Calculated properties

Experimentally, MnFe2Si (Fm-3m) has a volume of 10.92 Å³/atom (diffraction). r²SCAN predicts that Heusler MnFe2Si has a volume of 10.8 Å³ per atom. r²SCAN+rVV10 gives Ag2RbSbCl6 (R3) a formation energy of -1.14 eV per atom. Meep, on r²SCAN with the gap of HSE06 gives OsCs3O4 (I4/mmm) a contrast of the mask's dense lines of 98.2 % and a mask's difference in best focus between two pitches of 6.3 nm. HSE gives silicon substituting for hafnium next to lanthanum substituting for hafnium in ferroelectric orthorhombic HfO2 (remark: the host may rearrange around La_Hf–Si_Hf(+2); the host may rearrange around La_Hf(+1)) a binding energy (positive if they attract) (La_Hf(+1) + Si_Hf(+1) → La_Hf–Si_Hf(+2)) of 0.50 eV.